{"compound": "calcium metavanadate", "space_group": "Cmce", "method": "hybrid DFT (HSE06)", "remark": "relaxed again to a b axis 7% longer than its try's", "bulk modulus in HSE06 [GPa]": 67, "shear modulus in HSE06 [GPa]": 28, "Young's modulus in HSE06 [GPa]": 73, "lab value": "CaV2O6 (C2/m): bulk modulus = 49.1 GPa (powder, high-pressure synchrotron X-ray diffraction)"}